Na3Tm2SbTe6 [C2/m] by hybrid DFT (HSE06) (remark: 4f levels left out) -> calculated VBM–CBM gap 2.33 eV
In2SSe2 [Cm] by DFT (r2SCAN) -> calculated VBM–CBM gap 0.65 eV
Ce2AcUS8 [Pmmm] by hybrid DFT (HSE06) -> calculated VBM–CBM gap 1.36 eV
orthorhombic TaW3B4 (tantalum tungsten boride) [No. 25] by HISS -> calculated VBM–CBM gap 0.00 eV
cubic anhydrous cadmium sulfate [No. 216] by hybrid DFT (HSE06) -> calculated VBM–CBM gap 5.35 eV
ordered Mg0.25Zn0.75Te, slab model of the (11-20) surface, ≈11-Å-thick layer by HISS -> calculated VBM–CBM gap 3.23 eV
triclinic PbZnSn2Cl8 (lead zinc tin chloride) [No. 2] by hybrid DFT (HSE06) -> calculated VBM–CBM gap 3.83 eV
triclinic BaAu2SiSeS3 [No. 1] by hybrid DFT (HSE06) -> calculated VBM–CBM gap 1.61 eV
monoclinic Sr2NdPaS6 (strontium neodymium protactinium sulfide) [No. 14] by hybrid DFT (HSE06) (remark: 4f levels left out) -> calculated VBM–CBM gap 3.16 eV
orthorhombic intermetallic TaAlSn [No. 74] by DFT (r2SCAN) -> calculated VBM–CBM gap 0.00 eV
monoclinic Bi2Se2IBr [No. 6] by HSE06+D3 -> calculated VBM–CBM gap 1.90 eV
monoclinic Cs2Cu3F8 (cesium copper fluoride) [No. 12] by hybrid DFT (HSE06) -> calculated VBM–CBM gap 4.49 eV
tetragonal ordered In0.5Ga0.5Te [No. 108] by DFT (LDA) -> calculated VBM–CBM gap 0.00 eV
tetragonal Pd5BiSb (palladium bismuth antimonide) [No. 123] by hybrid DFT (HSE06) -> calculated VBM–CBM gap 0.00 eV
L12 Ni3Sn, -1.2% [001] uniaxial strain by hybrid DFT (HSE06) -> calculated VBM–CBM gap 0.00 eV [expt.: unstrained Ni3Sn (P63/mmc): band gap = 0 eV (a metal, no gap)]
trigonal CaAg2C2O6 [No. 147] by hybrid DFT (HSE06) -> calculated VBM–CBM gap 3.96 eV